Calculations on antiperovskite Y3TlC [Pm-3m] with PET-OMAD-S (machine-learned potential) yield a wavenumber of the lowest-lying optical phonon at the Brillouin zone centre (negative if imaginary) of 79.77 1/cm, a direction-averaged CLTE at 300 K of 7.808 ppm/°C, a mode-averaged Grüneisen parameter at T = 300 K of 1.102, a Cp(300 K) of 115.75 J/(mol K) and an entropy at 298.15 K of 182.70 J/(mol K).

Calculations on trigonal In2GaN3 [P-3m1] with DFT-PBEsol yield a wavenumber of the lowest-lying optical phonon at the Brillouin zone centre (negative if imaginary) of 105.5 1/cm, a direction-averaged CLTE at 300 K of 14.23 ppm/°C, a linear thermal expansion coefficient perpendicular to the c axis at 300 K of 15.07 ppm/°C, a c-axis coefficient of thermal expansion (CTE) at 300 K of 12.56 ppm/°C, a mode-averaged Grüneisen parameter at T = 300 K of 2.690 and a Cp(300 K) of 130.62 J/(mol K).

With PET-OMAD-S (machine-learned potential), we obtain for CuAu-ordered CuInTe2 [P-4m2] a wavenumber of the lowest-lying optical phonon at the Brillouin zone centre (negative if imaginary) of 42.65 1/cm, a direction-averaged CLTE at 300 K of 8.486 ppm/°C, a mode-averaged Grüneisen parameter at T = 300 K of 0.916, a Cp(300 K) of 97.44 J/(mol K) and an entropy at 298.15 K of 175.80 J/(mol K). Experimentally, CuInTe2 (I-42d) has a linear thermal expansion coefficient of 8.6 10⁻⁶/K (300 K, quoted from Petrov and Shtrum) and a standard entropy of 180.8 J/(mol K) (298 K, integrated from measured Cp, low-temperature calorimetry).

With PET-OMAD-S (machine-learned potential), we obtain for orthorhombic Hf3TiCN3 [Pmmm] a wavenumber of the lowest-lying optical phonon at the Brillouin zone centre (negative if imaginary) of 126.7 1/cm, a direction-averaged CLTE at 300 K of 6.736 ppm/°C, a mode-averaged Grüneisen parameter at T = 300 K of 1.745, a Cp(300 K) of 155.28 J/(mol K) and an entropy at 298.15 K of 161.84 J/(mol K).

Calculations on GaAlS3 [R3c] with DFT-r2SCAN yield a wavenumber of the lowest-lying optical phonon at the Brillouin zone centre (negative if imaginary) of 107.2 1/cm, a direction-averaged CLTE at 300 K of 9.768 ppm/°C, a mode-averaged Grüneisen parameter at T = 300 K of 1.458, a Cp(300 K) of 111.20 J/(mol K) and an entropy at 298.15 K of 122.80 J/(mol K).

Calculations on stannite Cu2CdSnSe4 [I-42m] with PET-OMAD-S (machine-learned potential) yield a wavenumber of the lowest-lying optical phonon at the Brillouin zone centre (negative if imaginary) of 46.53 1/cm, a direction-averaged CLTE at 300 K of 6.339 ppm/°C, a mode-averaged Grüneisen parameter at T = 300 K of 0.687, a Cp(300 K) of 192.24 J/(mol K) and an entropy at 298.15 K of 324.96 J/(mol K).

With DFT-PBEsol, we obtain for PbSi3 [Fmm2] a wavenumber of the lowest-lying optical phonon at the Brillouin zone centre (negative if imaginary) of 72.12 1/cm, a direction-averaged CLTE at 300 K of 2.784 ppm/°C, a mode-averaged Grüneisen parameter at T = 300 K of 0.357, a Cp(300 K) of 87.28 J/(mol K) and an entropy at 298.15 K of 120.96 J/(mol K).

Calculations on rhombohedral VB3 [R-3m] with DFT-PBEsol yield a wavenumber of the lowest-lying optical phonon at the Brillouin zone centre (negative if imaginary) of 309.1 1/cm, a direction-averaged CLTE at 300 K of 4.642 ppm/°C, a mode-averaged Grüneisen parameter at T = 300 K of 1.061, a Cp(300 K) of 60.88 J/(mol K) and an entropy at 298.15 K of 41.00 J/(mol K).

With PET-OMAD-S (machine-learned potential), we obtain for cubic NiGaSn [F-43m] a wavenumber of the lowest-lying optical phonon at the Brillouin zone centre (negative if imaginary) of 154.2 1/cm, a direction-averaged CLTE at 300 K of 15.27 ppm/°C, a mode-averaged Grüneisen parameter at T = 300 K of 2.000, a Cp(300 K) of 73.32 J/(mol K) and an entropy at 298.15 K of 106.59 J/(mol K).

Calculations on tetragonal InAlS2 [I4/mcm] with PET-OMAD-S (machine-learned potential) yield a wavenumber of the lowest-lying optical phonon at the Brillouin zone centre (negative if imaginary) of 24.76 1/cm, a direction-averaged CLTE at 300 K of 17.33 ppm/°C, a linear thermal expansion coefficient perpendicular to the c axis at 300 K of 20.51 ppm/°C, a c-axis coefficient of thermal expansion (CTE) at 300 K of 10.96 ppm/°C, a mode-averaged Grüneisen parameter at T = 300 K of 1.114 and a Cp(300 K) of 90.36 J/(mol K).

With DFT-PBEsol, we obtain for trigonal BaSi2 [P-3m1] a wavenumber of the lowest-lying optical phonon at the Brillouin zone centre (negative if imaginary) of 145.3 1/cm, a direction-averaged CLTE at 300 K of 10.52 ppm/°C, a linear thermal expansion coefficient perpendicular to the c axis at 300 K of 12.12 ppm/°C, a c-axis coefficient of thermal expansion (CTE) at 300 K of 7.314 ppm/°C, a mode-averaged Grüneisen parameter at T = 300 K of 1.144 and a Cp(300 K) of 69.72 J/(mol K). Measurements on BaSi2 (Pnma) find a linear thermal expansion coefficient of 8.2 10⁻⁶/K (293 to 923 K).

Calculations on LaInO3 [P21/m] with DFT-PBEsol yield a wavenumber of the lowest-lying optical phonon at the Brillouin zone centre (negative if imaginary) of 83.96 1/cm, a direction-averaged CLTE at 300 K of 6.231 ppm/°C, a mode-averaged Grüneisen parameter at T = 300 K of 0.602, a Cp(300 K) of 104.75 J/(mol K) and an entropy at 298.15 K of 122.55 J/(mol K). Experiment gives LaInO3 (Pnma) a linear thermal expansion coefficient of 8.4 10⁻⁶/K (polycrystal, 300 to 1100 K, quartz dilatometer).

Calculations on orthorhombic RuRh3 [Pmmm] with DFT-PBEsol yield a wavenumber of the lowest-lying optical phonon at the Brillouin zone centre (negative if imaginary) of 153.4 1/cm, a direction-averaged CLTE at 300 K of 7.443 ppm/°C, a mode-averaged Grüneisen parameter at T = 300 K of 2.316, a Cp(300 K) of 98.20 J/(mol K) and an entropy at 298.15 K of 121.56 J/(mol K).

Calculations on CrB-type ZrAl with DFT-r2SCAN yield a wavenumber of the lowest-lying optical phonon at the Brillouin zone centre (negative if imaginary) of 132.0 1/cm, a direction-averaged CLTE at 300 K of 7.713 ppm/°C, a mode-averaged Grüneisen parameter at T = 300 K of 1.348, a Cp(300 K) of 46.50 J/(mol K) and an entropy at 298.15 K of 56.56 J/(mol K).

With DFT-PBEsol, we obtain for Mg5SSe4 [Immm] a wavenumber of the lowest-lying optical phonon at the Brillouin zone centre (negative if imaginary) of 88.31 1/cm, a direction-averaged CLTE at 300 K of 16.52 ppm/°C, a mode-averaged Grüneisen parameter at T = 300 K of 1.689, a Cp(300 K) of 239.4 J/(mol K), an entropy at 298.15 K of 320.8 J/(mol K) and a direction-averaged optical dielectric constant of 6.399.

With PET-OMAD-S (machine-learned potential), we obtain for HfTiO4 [I41/amd] a wavenumber of the lowest-lying optical phonon at the Brillouin zone centre (negative if imaginary) of 98.20 1/cm, a direction-averaged CLTE at 300 K of 3.494 ppm/°C, a mode-averaged Grüneisen parameter at T = 300 K of 0.807, a Cp(300 K) of 113.22 J/(mol K) and an entropy at 298.15 K of 121.26 J/(mol K).

With PET-OMAD-S (machine-learned potential), we obtain for tetragonal Si2GeSn [P-4m2] a wavenumber of the lowest-lying optical phonon at the Brillouin zone centre (negative if imaginary) of 77.24 1/cm, a direction-averaged CLTE at 300 K of 3.740 ppm/°C, a linear thermal expansion coefficient perpendicular to the c axis at 300 K of 1.942 ppm/°C, a c-axis coefficient of thermal expansion (CTE) at 300 K of 7.336 ppm/°C, a mode-averaged Grüneisen parameter at T = 300 K of 0.480 and a Cp(300 K) of 88.52 J/(mol K).

With DFT-PBEsol, we obtain for InScO3 [P63/mmc] a wavenumber of the lowest-lying optical phonon at the Brillouin zone centre (negative if imaginary) of 69.31 1/cm, a direction-averaged CLTE at 300 K of 5.804 ppm/°C, a linear thermal expansion coefficient perpendicular to the c axis at 300 K of 4.669 ppm/°C, a c-axis coefficient of thermal expansion (CTE) at 300 K of 8.075 ppm/°C, a mode-averaged Grüneisen parameter at T = 300 K of 1.115 and a Cp(300 K) of 98.95 J/(mol K).

With DFT-PBEsol, we obtain for double perovskite Ba2ScTaO6 a wavenumber of the lowest-lying optical phonon at the Brillouin zone centre (negative if imaginary) of 85.91 1/cm, a direction-averaged CLTE at 300 K of 7.453 ppm/°C, a mode-averaged Grüneisen parameter at T = 300 K of 1.475, a Cp(300 K) of 207.2 J/(mol K) and an entropy at 298.15 K of 240.8 J/(mol K).

With DFT-PBEsol, we obtain for monoclinic GaAl3P3As [Pm] a wavenumber of the lowest-lying optical phonon at the Brillouin zone centre (negative if imaginary) of 77.17 1/cm, a direction-averaged CLTE at 300 K of 3.907 ppm/°C, a mode-averaged Grüneisen parameter at T = 300 K of 0.573, a Cp(300 K) of 170.88 J/(mol K) and an entropy at 298.15 K of 190.88 J/(mol K).

With DFT-PBEsol, we obtain for tetragonal MgGa2Te4 [P-42m] a wavenumber of the lowest-lying optical phonon at the Brillouin zone centre (negative if imaginary) of 50.96 1/cm, a direction-averaged CLTE at 300 K of 7.142 ppm/°C, a mode-averaged Grüneisen parameter at T = 300 K of 0.521, a Cp(300 K) of 167.65 J/(mol K) and an entropy at 298.15 K of 294.98 J/(mol K).

Calculations on tetragonal BaAg2Se2 [I4/mmm] with DFT-r2SCAN yield a wavenumber of the lowest-lying optical phonon at the Brillouin zone centre (negative if imaginary) of 47.62 1/cm, a direction-averaged CLTE at 300 K of 24.32 ppm/°C, a linear thermal expansion coefficient perpendicular to the c axis at 300 K of 29.85 ppm/°C, a c-axis coefficient of thermal expansion (CTE) at 300 K of 13.25 ppm/°C, a mode-averaged Grüneisen parameter at T = 300 K of 2.371 and a Cp(300 K) of 128.85 J/(mol K).

With DFT-PBEsol, we obtain for NaSbN2 [R-3m] (remark: doubtful) a wavenumber of the lowest-lying optical phonon at the Brillouin zone centre (negative if imaginary) of 137.5 1/cm, a direction-averaged CLTE at 300 K of 11.49 ppm/°C, a linear thermal expansion coefficient perpendicular to the c axis at 300 K of 8.090 ppm/°C, a mode-averaged Grüneisen parameter at T = 300 K of 1.382 and a Cp(300 K) of 78.72 J/(mol K).

Calculations on LiCdBi [F-43m] with DFT-PBEsol yield a wavenumber of the lowest-lying optical phonon at the Brillouin zone centre (negative if imaginary) of 112.4 1/cm, a direction-averaged CLTE at 300 K of 16.07 ppm/°C, a mode-averaged Grüneisen parameter at T = 300 K of 1.193, a Cp(300 K) of 73.08 J/(mol K) and an entropy at 298.15 K of 131.10 J/(mol K).

With PET-OMAD-S (machine-learned potential), we obtain for Sc2S2Se [Immm] a wavenumber of the lowest-lying optical phonon at the Brillouin zone centre (negative if imaginary) of 67.19 1/cm, a direction-averaged CLTE at 300 K of 9.594 ppm/°C, a mode-averaged Grüneisen parameter at T = 300 K of 0.852, a Cp(300 K) of 115.00 J/(mol K) and an entropy at 298.15 K of 149.85 J/(mol K).

With DFT-r2SCAN, we obtain for rhombohedral Ga2NAs [R3m] a wavenumber of the lowest-lying optical phonon at the Brillouin zone centre (negative if imaginary) of 83.78 1/cm, a direction-averaged CLTE at 300 K of 8.106 ppm/°C, a linear thermal expansion coefficient perpendicular to the c axis at 300 K of 9.847 ppm/°C, a c-axis coefficient of thermal expansion (CTE) at 300 K of 4.625 ppm/°C, a mode-averaged Grüneisen parameter at T = 300 K of 1.142 and a Cp(300 K) of 87.28 J/(mol K).

With PET-OMAD-S (machine-learned potential), we obtain for trigonal BaGaAs [P3m1] a wavenumber of the lowest-lying optical phonon at the Brillouin zone centre (negative if imaginary) of 103.4 1/cm, a direction-averaged CLTE at 300 K of 15.71 ppm/°C, a mode-averaged Grüneisen parameter at T = 300 K of 1.357, a Cp(300 K) of 74.25 J/(mol K) and an entropy at 298.15 K of 130.95 J/(mol K).

Calculations on tetragonal Al2SiTe [I-42d] with PET-OMAD-S (machine-learned potential) yield a wavenumber of the lowest-lying optical phonon at the Brillouin zone centre (negative if imaginary) of 69.18 1/cm, a direction-averaged CLTE at 300 K of 1.732 ppm/°C, a mode-averaged Grüneisen parameter at T = 300 K of 0.199, a Cp(300 K) of 88.24 J/(mol K) and an entropy at 298.15 K of 119.68 J/(mol K).

With PET-OMAD-S (machine-learned potential), we obtain for cubic Ca6Mg2N [Fm-3m] a wavenumber of the lowest-lying optical phonon at the Brillouin zone centre (negative if imaginary) of 59.92 1/cm, a direction-averaged CLTE at 300 K of 12.32 ppm/°C, a mode-averaged Grüneisen parameter at T = 300 K of 0.707, a Cp(300 K) of 212.85 J/(mol K) and an entropy at 298.15 K of 303.30 J/(mol K).

Calculations on rhombohedral In2AsSb [R-3m] with DFT-PBEsol yield a wavenumber of the lowest-lying optical phonon at the Brillouin zone centre (negative if imaginary) of 78.16 1/cm, a direction-averaged CLTE at 300 K of 17.99 ppm/°C, a mode-averaged Grüneisen parameter at T = 300 K of 2.053, a Cp(300 K) of 102.56 J/(mol K) and an entropy at 298.15 K of 190.84 J/(mol K).

With DFT-r2SCAN, we obtain for PtCoO2 [R-3m] a wavenumber of the lowest-lying optical phonon at the Brillouin zone centre (negative if imaginary) of 162.9 1/cm, a direction-averaged CLTE at 300 K of 5.267 ppm/°C, a linear thermal expansion coefficient perpendicular to the c axis at 300 K of 6.208 ppm/°C, a c-axis coefficient of thermal expansion (CTE) at 300 K of 3.384 ppm/°C, a mode-averaged Grüneisen parameter at T = 300 K of 1.438 and a Cp(300 K) of 70.48 J/(mol K).

Calculations on monoclinic YCuSe2 [C2/m] with DFT-PBEsol yield a wavenumber of the lowest-lying optical phonon at the Brillouin zone centre (negative if imaginary) of 73.17 1/cm, a direction-averaged CLTE at 300 K of 13.46 ppm/°C, a mode-averaged Grüneisen parameter at T = 300 K of 1.267, a Cp(300 K) of 97.08 J/(mol K) and an entropy at 298.15 K of 148.64 J/(mol K).